Experimental results

By experiment, one obtains for AgAlO2 (R-3m, hexagonal axes, Z = 3, powder XRD) a unit cell volume of 132.2 Å³.

By experiment, one obtains for Hg3TeO6 (cubic, Ia-3, 160 atoms per cell) a unit cell volume of 2402 Å³.

By experiment, one obtains for YH2 (Fm-3m, 12 atoms per cell, diffraction) a unit cell volume of 140.5 Å³.

By experiment, one obtains for Ba9Au2O12 (Pnma, 92 atoms per cell, diffraction) a unit cell volume of 1726 Å³.

Measurements on BaCu2SnSe4 (Ama2, 32 atoms per cell, 298 K, diffraction) yield a unit cell volume of 844 Å³.

Measurements on Re (P63/mmc, 2 atoms per cell, diffraction) yield a unit cell volume of 29.43 Å³.

By experiment, one obtains for Rb4CdCl6 (K4CdCl6 type, R-3c, hexagonal axes, Z = 6) a unit cell volume of 2086 Å³.

Measurements on Rh3Th7 (D102, P63mc, 20 atoms per cell) yield a unit cell volume of 547.9 Å³.

By experiment, one obtains for Ce3Al12Ru4 (P63/mmc, 38 atoms per cell, diffraction) a unit cell volume of 651.4 Å³.

Measurements on P3H18OsC6S6O6 (C2/c, Z = 4, 298 K, diffraction) yield a unit cell volume of 2044 Å³.

Measurements on KFeH8C6N3O10 (P2/c, 58 atoms per cell, 110 K, diffraction) yield a unit cell volume of 618 Å³.

Measurements on BaFe2(PO4)2 (R-3, hexagonal axes, 39 atoms per cell, 293 K) yield a unit cell volume of 480.6 Å³.

Measurements on NiSbS (ullmannite, P213, Z = 4) yield a unit cell volume of 206.5 Å³.

By experiment, one obtains for Fe3S4 (trigonal R-3m, R-3m, hexagonal axes, 21 atoms per cell) a unit cell volume of 359.9 Å³.

Measurements on Se (grey, hexagonal (A8), P3121, 3 atoms per cell, 293 K) yield a unit cell volume of 81.8 Å³.

Measurements on Sc2Ni12P7 (P-6, 21 atoms per cell, diffraction) yield a unit cell volume of 252.6 Å³.

By experiment, one obtains for GdFe2 (MgCu2 type, Fd-3m, 24 atoms per cell, X-ray diffraction) a unit cell volume of 404.6 Å³.

By experiment, one obtains for YSe (rock-salt, Fm-3m, Z = 4) a unit cell volume of 185.5 Å³.

Measurements on Cr3H14C6N2O10 (P-1, 70 atoms per cell, 273 K, diffraction) yield a unit cell volume of 689.3 Å³.

Measurements on CePdAl3 (I4mm, 10 atoms per cell, powder X-ray diffraction) yield a unit cell volume of 199.9 Å³.

By experiment, one obtains for LuH9C5N2O8 (C2, Z = 2, 293 K, diffraction) a unit cell volume of 476.8 Å³.

By experiment, one obtains for Rb2Mo6Se6 (hexagonal quasi-1D chain structure, P63/m, Z = 1, X-ray diffraction) a unit cell volume of 333 Å³.

Measurements on Tl5Te3 (I4/mcm, 32 atoms per cell, X-ray diffraction) yield a unit cell volume of 1005 Å³.

Measurements on Cd(OH)2 (C6, P-3m1, Z = 1) yield a unit cell volume of 49.82 Å³.

By experiment, one obtains for KEuPdO3 (C2/m, 24 atoms per cell, 294 K, diffraction) a unit cell volume of 363.1 Å³.

By experiment, one obtains for HoNi2B2C (I4/mmm, Z = 2, single crystal, 295 K, single-crystal X-ray diffraction) a unit cell volume of 129.6 Å³.

Measurements on ErCrO3 (Pnma, Z = 4, powder, X-ray diffraction) yield a unit cell volume of 215.3 Å³.

By experiment, one obtains for C6H12O4S (P21, Z = 2, 273 K, diffraction) a unit cell volume of 380.6 Å³.

By experiment, one obtains for TlPF6 (Pa-3, 32 atoms per cell, diffraction) a unit cell volume of 500.6 Å³.

By experiment, one obtains for Cr2P (Imm2, 36 atoms per cell, diffraction) a unit cell volume of 435.7 Å³.

Measurements on H5CNCl (P21/c, 32 atoms per cell, 100 K, diffraction) yield a unit cell volume of 298.7 Å³.

By experiment, one obtains for Cs2Mo (Pnma, 12 atoms per cell, diffraction) a unit cell volume of 645.1 Å³.